Calculated properties

crystal	symmetry	case	method	remark	result	lab value
BaNi2P2	I4/mmm	-	r²SCAN	-	mass per unit volume 5.72 g cm⁻³; energy of cohesion 4.51 eV/atom; density of states at the Fermi energy 0.661 per eV per atom	-
rock salt lanthanum monosulfide	-	-1% biaxial strain parallel to (001)	GGA-PBEsol	-	bulk resistivity at room temperature 13.6 μΩ-cm	unstrained LaS (NaCl type, Fm-3m): resistivity 30 μΩ cm
InAl2N3	P63mc	+2.25% shear strain between [1-100] and [0001]	GGA-PBE	-	calculated Eg^dir 1.205 eV	-
potassium hexafluoroantimonate	R-3	-	r²SCAN	-	ΔEf -2.78 eV/atom	-
HfNiSi	F-43m	-	GGA-PBEsol	-	average volume per atom 15.6 Å³/atom	-
FeAu2(CN)4	C2/m	-	r²SCAN	-	average volume per atom 16.2 Å³/atom	-
IrCu	P-6m2	-	r²SCAN	-	minimum optical phonon frequency ω_min at the Γ point (imaginary modes negative) 103.6 cm⁻¹; phonon-induced electrical resistivity parallel to the basal plane at 300 K 19.27 μΩ-cm; phonon-induced electrical resistivity in the c direction at 300 K 37.60 μΩ-cm; λep 0.551; mean free path of electrons at 300 K 3.323 nm	-
YNbO4	P-4m2	at 4 GPa	GW (G0W0 from PBE)	-	calculated Eg^dir 3.154 eV	YNbO4 (C2/c) at ambient pressure: band gap 4.4 eV (transmittance)
Li6NiZn2Si3	Imm2	wavelength: 555, thickness: 10	GGA-PBEsol	-	minimum plasma frequency over polarization directions 4.37 eV; ωp,mid/ωp,max (principal values) 0.95; width of the transparency window above the lowest plasmon 0.00 eV; reflectivity at 555 nm 40 %; localised surface plasmon Q factor (−ε1/ε2) for 555 nm light 0.00; CIE L* 69	-
LiI	Fm-3m	at 0.5 GPa	LDA	-	calculated band-gap energy 4.12 eV	LiI (rock salt, Fm-3m) at ambient pressure: band gap 6.1 eV (mostly low-temperature values)
Ba2Mn4GeP3	P4/mmm	-	r²SCAN	-	largest atomic magnetic moment 3.75 Bohr magnetons; μ0M 0.00 T; absolute value of the spin polarization at EF 0.0 %; E(lowest non-FM order) − E(FM) -357 meV per magnetic atom	-
brucite (MgH2O2)	-	uniaxial strain ε = -1% along [11-20]	PBE+D3(BJ)	-	bulk modulus B 59 GPa	unstrained MgH2O2 (brucite, P-3m1): bulk modulus 41.5 GPa (298 K)
LiPdTe	F-43m	-	isotropic Eliashberg theory in r²SCAN	-	r2SCAN superconducting transition temperature from isotropic Eliashberg theory 1.4 K	-
La2Pd2GeAs	P-6m2	-	r²SCAN	-	mass per unit volume 7.74 g cm⁻³; E_hull (compound itself excluded from the hull) 21 meV/atom; energy of cohesion 5.00 eV/atom; density of states at the Fermi energy 0.52 per eV per atom	-
Li2InAlS4	I-4	-	r²SCAN+rVV10	-	E_hull (compound itself excluded from the hull) 1 meV/atom	-
zinc blende aluminum phosphide	F-43m	uniaxial strain ε = +2% along [111]	r²SCAN	-	strain energy per atom 4.086 meV/atom; axial stress under uniaxial loading (tensile positive) 3.218 GPa	-
Nb3B	Pm-3n	-	r²SCAN	-	ΔEf 0.19 eV/atom	-
NaBiTc2O6	R3	-	r²SCAN+rVV10	-	calculated lowest direct bandgap 1.32 eV	-
Sm2O3	R-3c	-	r²SCAN	4f moments left out	net magnetization 0.00 μ_B/atom	-
neodymium tantalate	Cmc21	-	r²SCAN	4f moments left out	net magnetization 0.00 μ_B/atom	-
Na3Pd4As4	Pmmm	-	r²SCAN	-	net magnetization 0.00 μ_B/atom	-
YSbBr6	P-31m	-	HSE06+D3	-	calculated band-gap energy 3.31 eV	-
AlB2-type molybdenum diboride	-	-	PET-MAD-S 1.6 (machine-learned potential)	-	elastic stiffness c44 144.3 GPa; isotropic Poisson ratio (VRH) 0.233; longitudinal sound speed in the polycrystalline material 7.415 km s⁻¹; polycrystalline transverse sound velocity 4.377 km s⁻¹; θD from elastic constants 700.5 K	MoB2 (phase not stated): Debye temperature 534 K (calorimetric, low temperature, acoustic modes only convention, low-temperature heat capacity)
indium nitride	-	uniaxial strain ε = +1% along [0001]	GGA-PBEsol	-	θD from elastic constants 374.5 K	unstrained InN (wurtzite, P63mc): Debye temperature 660 K (calorimetric, calorimetry)
ZnZrTe	P4/nmm	-	r²SCAN+D4	-	calculated band-gap energy 0.00 eV	-
ordered Ga0.125Al0.875	P4/mmm	-	PBEsol, at 300 K with vibrations	-	PBEsol volume at 300 K including vibrational effects 16.64 Å³/atom	-
LiMgAs	P4/nmm	-	r²SCAN	-	average volume per atom 20.4 Å³/atom	-
antiperovskite Ca3NSb	-	(111) plane strained biaxially by -3%, remaining dimensions unchanged	GGA-PBE	doubtful: the gap is so narrow that the bands may be inverted	mh* (harmonic average over directions) 0.118 m_0	-
SrMg2N2	P-3m1	-	GGA-PBEsol	-	minimum optical phonon frequency ω_min at the Γ point (imaginary modes negative) 136.7 cm⁻¹	-
ordered In0.5Al0.5P	P3m1	-1.6% biaxial strain parallel to (0001)	GFN1-xTB (tight binding)	-	average volume per atom 23.3 Å³/atom	-
fluorite calcium fluoride	-	+3% biaxial strain parallel to (001)	PET-OMat-S (machine-learned potential)	-	strain energy per atom 13.06 meV/atom; mean in-plane stress (negative in compression) 4.787 GPa	-
CsInTe2	I-42d	-	r²SCAN	-	average volume per atom 44.4 Å³/atom	CsInTe2 (C2/c): volume 42.56 Å³/atom (293 K, diffraction)